First-principles data

zinc-blende AlAs (F-43m) by the RPA on the volume (on PBEsol's orbitals) → volume in the random-phase approximation 23.24 A^3/atom; vs observed: volume 22.67 Å³/atom (diffraction)
CsKAg2Te2 (P-3m1) by the RPA on the volume (on PBEsol's orbitals) → volume in the random-phase approximation 33.82 A^3/atom